First-principles data

| Compound | Symmetry | Case | Method | Remark | Result | observed |
|---|---|---|---|---|---|---|
| TaCo<sub>5</sub> | Cmmm | - | r²SCAN | - | Ta 5d contribution to N(E<sub>F</sub>) in states per eV per Ta atom 0.28; Co 3d contribution to N(E<sub>F</sub>) in states per eV per Co atom 0.57 | - |
| Lu2CH2 | P-3m1 | - | r²SCAN | - | small-sphere absorption in water over the 400–700 nm range 16 μm²/μm³; small-sphere absorption in water over the 700–1350 nm range 3.8 μm²/μm³ | - |
| La<sub>2</sub>Al<sub>7</sub> | P-3m1 | - | r²SCAN | - | mean atomic volume 21 Å³ per atom | - |
| a-Si<sub>0.54</sub>Al<sub>0.28</sub>Ge<sub>0.18</sub>O<sub>x</sub> | - | - | r2SCAN+rVV10 | a learned potential made the glass; this method failed its lab check; its conductivities tend to be low | Allen–Feldman thermal conductivity κ<sub>AF</sub> at 300 K 0.832 W/m-K; D<sub>th</sub> at 300 K 0.454 mm²/s | - |
| Mg<sub>6</sub>RhAu<sub>3</sub> | P2<sub>1</sub>/m | - | r²SCAN | - | density of states at the Fermi energy including spin-orbit interaction 0.28 per eV per atom | - |
| Pa2InSb3 | P-4m2 | - | r2SCAN+rVV10 | - | unscreened intraband plasma energy 1.51 eV; lowest principal unscreened plasma frequency 1.36 eV; lowest plasmon energy 15.78 eV; absorptance averaged over the solar spectrum in the opaque limit 48 %; T<sub>vis</sub> of a 10 nm film 23 %; hyperbolic bandwidth 0.00 eV | - |
| ScMgGa<sub>2</sub> | P4/mmm | - | r²SCAN | - | ΔH<sub>f</sub> -0.5 eV atom⁻¹ | - |
| Ca<sub>3</sub>YSn<sub>8</sub>P<sub>8</sub> | R-3m | - | r²SCAN | - | mean atomic volume 25 Å³ per atom | - |
| KNiAl<sub>2</sub>(PO<sub>4</sub>)<sub>3</sub>·2H<sub>2</sub>O | C2/c | T/K = 300 | r2SCAN+U | - | 90% quantile of the κ<sub>L</sub>-weighted phonon frequency distribution for a 100 nm grain size 380 1/cm | - |
| Y8C3Te2 | C2/m | - | r²SCAN | - | mean atomic volume 26 Å³ per atom | - |
| CsLiAc<sub>2</sub>O<sub>4</sub> | Cmcm | - | r²SCAN | - | E<sub>hull</sub> 14 meV/atom; cohesive energy per atom 5.43 eV atom⁻¹; ρ 7.04 g cm⁻³; DFT+SOC formation energy -2.849 eV atom⁻¹ | - |
| Ti3Zn2O | P4132 | - | r²SCAN | - | Ti 3d contribution to N(E<sub>F</sub>) in states per eV per Ti atom 1.15; Zn 3d contribution to N(E<sub>F</sub>) in states per eV per Zn atom 0.024; O 2p contribution to N(E<sub>F</sub>) in states per eV per O atom 0.047 | - |
| BaWN3 | C2 | - | r2SCAN shifted to the HSE06 gap | - | refractive index n (λ → ∞) 2.60; high-frequency dielectric constant 6.74; refractive index n (λ = 589 nm) 3.10; static electronic birefringence 0.626; birefringence at a wavelength of 589 nm 1.415; direct absorption onset at α = 1 μm⁻¹ 2.25 eV | - |
| Ti<sub>3</sub>Ir<sub>2</sub>Pt | P4/mmm | - | mBEEF | - | density of electronic states g(E) within roughly 0.2 eV on either side of the Fermi level 0.873 states/eV per atom | - |
| C<sub>6</sub>H<sub>8</sub>N<sub>2</sub>O<sub>2</sub> | P2<sub>1</sub>/c | - | r2SCAN+D3(BJ) | - | mean atomic volume 8 Å³ per atom | volume = 9.13 Å³/atom (100 K, diffraction) |
| Hg<sub>3</sub>AsSe<sub>4</sub>Br | P6<sub>3</sub>mc | - | r2SCAN+rVV10 | - | m<sub>e</sub>* (∥ ab) 0.19 m_e; m<sub>e</sub>*[001] 0.42 m_e | - |
| CuGa3As2Te2 | P-4m2 | - | r²SCAN | - | rigidity modulus 36 GPa; E 92 GPa | - |
| Ca<sub>4</sub>In<sub>3</sub>Ge | Pmm2 | - | r²SCAN | - | small-sphere absorption in water over the 400–700 nm range 22 μm²/μm³; small-sphere absorption in water over the 700–1350 nm range 6.2 μm²/μm³ | - |
| InF<sub>3</sub> (10-14)/HfSe<sub>3</sub> (10-1) | - | - | r2SCAN+rVV10 with HSE06 band edges | - | barrier height for holes going from InF<sub>3</sub> to HfSe<sub>3</sub> -5.49 eV; barrier height for electrons going from HfSe<sub>3</sub> to InF<sub>3</sub> 0.12 eV | - |
| LaScSi | I4/mmm | - | r²SCAN | - | density of states at the Fermi energy 0.55 per eV per atom | - |
| Ba2Nb2O7 | Cmc21 | K on Ba's site, site 4a at 0 0.05 0, in the growth that favours it most | r2SCAN with HSE06 band edges | - | E<sub>form</sub> (E<sub>F</sub> at midgap) 0.27 eV | - |
| AuBe5-type LuCu<sub>5</sub> | - | - | r²SCAN | - | unscreened intraband plasma energy 4.11 eV; lowest plasmon energy 9.73 eV; plasmonic quality factor −ε<sub>1</sub>/ε<sub>2</sub> at 633 nm 0.21; absorptance averaged over the solar spectrum in the opaque limit 34 %; T<sub>vis</sub> of a 10 nm film 25 %; mean imaginary dielectric constant ε₂ due to interband transitions at wavelengths of 800 to 2500 nm 41 | - |
| LaSc<sub>3</sub>N<sub>4</sub> | P-6m2 | - | MS2 | - | ΔH<sub>f</sub> -1.6 eV atom⁻¹ | - |
| Sc<sub>5</sub>Ir<sub>19</sub>P<sub>12</sub> | P-62m | - | r²SCAN | - | elongation of the equilibrium crystal habit 1; equilibrium morphology flatness 1.143; percentage of total facet area from the dominant form in the equilibrium morphology 56 %; Wulff-averaged surface energy 1.43 J m-2; energy of formation for a particle 5 nanometres in size -0.656 eV atom⁻¹; ECS sphericity 0.96 | - |
| MgCr<sub>2</sub>O<sub>2</sub>(PO<sub>4</sub>)<sub>2</sub> | P-1 | - | r2SCAN+U | - | mean atomic volume 11 Å³ per atom | - |
| BaCdS2 | Pmc21 | - | r2SCAN+rVV10 | - | ρ 4.76 g cm⁻³; ΔE vs. competing phases 49 meV/atom; cohesive energy per atom 4.03 eV atom⁻¹ | - |
| calcium selenogallate | Fddd | antisite gallium on the selenium sublattice, 32h site at (0.0, 0.09, 0.25), under the most favorable growth conditions for the defect | r2SCAN with HSE06 band edges | further charges may be stable | E<sub>form</sub> (E<sub>F</sub> at midgap) 3.52 eV | - |
| Rb<sub>2</sub>Tl<sub>2</sub>Cl<sub>5</sub> | Ima2 | - | r2SCAN+rVV10 | - | density of states at the Fermi energy including spin-orbit interaction 0.11 per eV per atom | - |
| Ba<sub>2</sub>CaBi<sub>2</sub> | Cmc2<sub>1</sub> | - | r2SCAN+rVV10 shifted to the HSE06 gap | - | theoretical E<sub>onset</sub> − E<sub>g</sub> 0.13 eV; direct absorption onset at α = 10 μm⁻¹ 2.16 eV; coefficient of direct absorption for 589 nm light 7.9 per μm; ideal solar cell efficiency for a 0.5 μm thick absorber with direct absorption only 28.1 % | - |
| Sc<sub>4</sub>AsP<sub>2</sub>Bi | P2/m | - | HSE | - | mean atomic volume 21 Å³ per atom | - |
| Ag<sub>9</sub>In<sub>2</sub>Sn | P4/mmm | - | r²SCAN | - | small-sphere absorption in water over the 400–700 nm range 20 μm²/μm³; small-sphere absorption in water over the 700–1350 nm range 1.5 μm²/μm³ | - |
| YSiTe3 | - | neutral Si-on-Te antisite in a sheet, 40-atom cell | HSE | - | theoretical largest spacing between adjacent energy levels near the Fermi level 1.384 eV; theoretical occupied-unoccupied gap 1.384 eV; net spin magnetic moment per cell 2 μB; largest on-site spin moment 0.559 μB | - |